- Zr₂NiP₂ (P6₃/mmc): PBEsol+DMFT at 600 K with a fixed double counting magnetic ions' share of the states at the poorer edge of the gap by DMFT, taken as 0 if there is no gap or a wide band sets it 0.00 %, electronic heat capacity coefficient by DMFT 1.615 mJ/(mol K²)
- α-IrSn₄: DFT (r2SCAN) energy above hull 13 meV/atom, cohesive energy 4.20 eV/atom, states at Fermi level 0.25 per eV per atom, unenhanced Sommerfeld coefficient 2.95 mJ/(mol K²), density 9.49 g/cm³, formation energy with spin-orbit coupling -0.154 eV/atom; vs experiment: IrSn4 (I41/acd): Sommerfeld coefficient = 5.5 mJ/(mol K²) (below 2.5 K, by specific heat, on a single crystal)
- Ca₃Ni₂Si₄ (C2/m): DFT (r2SCAN) energy above hull 68 meV/atom, cohesive energy 4.37 eV/atom, states at Fermi level 0.44 per eV per atom, unenhanced Sommerfeld coefficient 9.27 mJ/(mol K²), density 3.41 g/cm³
- Ti₃Co₂Au₃ (P6̄2m): DFT (r2SCAN) energy above hull 36 meV/atom, cohesive energy 4.61 eV/atom, states at Fermi level 0.56 per eV per atom, unenhanced Sommerfeld coefficient 10.56 mJ/(mol K²), density 11.75 g/cm³, formation energy with spin-orbit coupling -0.420 eV/atom
- Sc3MgO (Cm): DFT (r2SCAN) energy above hull 81 meV/atom, cohesive energy 4.57 eV/atom, states at Fermi level 0.67 per eV per atom, unenhanced Sommerfeld coefficient 7.85 mJ/(mol K²), density 3.14 g/cm³
- amorphous Ta₀.₈₄W₀.₁₆Ox: r2SCAN+rVV10 (remark: a learned potential made the glass) vibrational entropy at 300 K 2.50 k_B per atom, zero-point energy 72.0 meV/atom
- MgAu₆Al₅ (Cmmm): DFT (r2SCAN) energy above hull 125 meV/atom, cohesive energy 3.68 eV/atom, states at Fermi level 0.25 per eV per atom, unenhanced Sommerfeld coefficient 7.2 mJ/(mol K²), density 11.4 g/cm³, formation energy with spin-orbit coupling -0.348 eV/atom
- amorphous hafnium zirconium oxynitride (Hf₀.₆₅Zr₀.₃₅O₁.₀₂₁N₀.₆₅₃): r2SCAN+rVV10 (remark: a learned potential made the glass) vibrational entropy at 300 K 2.42 k_B per atom, zero-point energy 67.8 meV/atom
- Mg₄Rh₂PtAu (R3̄m), (0001) biaxial strain, ε = +1%: PBEsol+DMFT electronic heat capacity coefficient γ 3.192 mJ/(mol K²)
- Fr4Ag3F10 (I4/mmm): DFT (r2SCAN) energy above hull 17 meV/atom, states at Fermi level 0.22 per eV per atom, unenhanced Sommerfeld coefficient 8.7 mJ/(mol K²), density 7.06 g/cm³, formation energy with spin-orbit coupling -2.125 eV/atom
- amorphous Ta58Si19Ti16Hf7 oxide: r2SCAN+rVV10 (remark: a learned potential made the glass) vibrational entropy at 300 K 2.27 k_B per atom, zero-point energy 77.7 meV/atom
- tetragonal SnTiO3 (P4mm): PET-OMAD-S (machine-learned potential) mean linear thermal expansion coefficient at 300 K 5.221 10⁻⁶/K, mean Grüneisen parameter at 300 K 0.372, heat capacity at constant pressure at 300 K 101.80 J/(mol K), entropy at 298.15 K 121.95 J/(mol K)
- Ta₅Mn (Cmmm): PBEsol+DMFT electronic heat capacity coefficient γ 16.314 mJ/(mol K²)
- Na2BaVSe4 (I-42m): r2SCAN+rVV10 energy above hull 62 meV/atom, cohesive energy 3.89 eV/atom, states at Fermi level 0.20 per eV per atom, unenhanced Sommerfeld coefficient 3.84 mJ/(mol K²), density 4.09 g/cm³
- Ni₆RuCu (P4/mmm): DFT (r2SCAN) energy above hull 61 meV/atom, cohesive energy 4.70 eV/atom, states at Fermi level 0.81 per eV per atom, unenhanced Sommerfeld coefficient 15.36 mJ/(mol K²), density 9.62 g/cm³
- V₁₁Co (Immm), -2.4% uniaxial strain parallel to [001]: PBEsol+DMFT electronic heat capacity coefficient γ 39.66 mJ/(mol K²)
- ZrNi4Au (F-43m): DFT (r2SCAN) energy above hull 0.0 meV/atom, cohesive energy 5.05 eV/atom, states at Fermi level 0.46 per eV per atom, unenhanced Sommerfeld coefficient 6.54 mJ/(mol K²), density 11.15 g/cm³, formation energy with spin-orbit coupling -0.439 eV/atom
- Ti₄Ir₂Co₄NiPtAl₄ (I4̄2m): PBEsol+DMFT electronic heat capacity coefficient γ 67.20 mJ/(mol K²)
- NSOF7 (P1): a learned potential, harmonic, on a structure that the potential relaxed and DFT didn't ratio of the lowest phonon gap's upper edge to its lower (1 if there is no gap) by a learned potential 1.48, zero-point energy by a learned potential 81.9 meV per atom, vibrational entropy at 298 K by a learned potential 284 J/(mol K)
- NaBaP₃O₉ (P2₁2₁2₁): DFT (r2SCAN) isochoric heat capacity (50 K) 50 J/(mol K), isochoric heat capacity (100 K) 108 J/(mol K), isochoric heat capacity (200 K) 182 J/(mol K), isochoric heat capacity (298 K) 230 J/(mol K), isochoric heat capacity (600 K) 300 J/(mol K), isochoric heat capacity (1000 K) 329 J/(mol K)
- CaMn₂P₂ (P3̄m1): DFT (r2SCAN) vibrational entropy (50 K) 8.0 J/(mol K), vibrational entropy (100 K) 36.5 J/(mol K), vibrational entropy (200 K) 95.0 J/(mol K), vibrational entropy (298 K) 138.5 J/(mol K), vibrational entropy (600 K) 221.5 J/(mol K), vibrational entropy (1000 K) 284.0 J/(mol K)
- LiGdTi2O6 (Cmc21): a learned potential, harmonic, on a structure that the potential relaxed and DFT didn't ratio of the lowest phonon gap's upper edge to its lower (1 if there is no gap) by a learned potential 1, zero-point energy by a learned potential 68.4 meV per atom, vibrational entropy at 298 K by a learned potential 184 J/(mol K)
- HfTi3Rh2 (P4mm): DFT (r2SCAN) energy above hull 21 meV/atom, cohesive energy 5.86 eV/atom, states at Fermi level 0.46 per eV per atom, unenhanced Sommerfeld coefficient 6.54 mJ/(mol K²), density 9.10 g/cm³, formation energy with spin-orbit coupling -0.641 eV/atom
- Mo2Ir (P-6m2): PBEsol+DMFT electronic heat capacity coefficient γ 6.732 mJ/(mol K²)
- Fe₄IrAl₅ (P4/mmm): PBEsol+DMFT electronic heat capacity coefficient γ 46.04 mJ/(mol K²)
- YbMg (Pm3̄m): DFT (r2SCAN) energy above hull 2 meV/atom, cohesive energy 1.97 eV/atom, states at Fermi level 1.16 per eV per atom, unenhanced Sommerfeld coefficient 5.50 mJ/(mol K²), density 5.71 g/cm³, formation energy with spin-orbit coupling -0.104 eV/atom
- IrRhCoNi (R3m), (11-20) surface, 3.9 Å film: PBEsol+DMFT electronic heat capacity coefficient γ 70.72 mJ/(mol K²)
- ZnPt₃O₆ (Cmmm), element: Zn: r2SCAN+U, harmonic, at constant volume harmonic heat capacity at 298 K by r2SCAN+U 182 J/(mol K)
- Co8NiPd (Pmmm), 1 + 1 superlattice: PBEsol+DMFT electronic heat capacity coefficient γ 154.7 mJ/(mol K²)
- ScPtIn (Pnma): DFT (r2SCAN) energy above hull 36 meV/atom, cohesive energy 5.03 eV/atom, states at Fermi level 0.50 per eV per atom, unenhanced Sommerfeld coefficient 3.51 mJ/(mol K²), density 9.94 g/cm³, formation energy with spin-orbit coupling -0.981 eV/atom
- Au₇Co (Fm3̄m), keeping the Ir₇Co lattice: PBEsol+DMFT electronic heat capacity coefficient γ 74.240 mJ/(mol K²)
- TiCr₂Pt₉ (P4/mmm): DFT (r2SCAN) energy above hull 0.0 meV/atom, cohesive energy 5.78 eV/atom, states at Fermi level 0.98 per eV per atom, unenhanced Sommerfeld coefficient 27.7 mJ/(mol K²), density 17.71 g/cm³, formation energy with spin-orbit coupling -0.528 eV/atom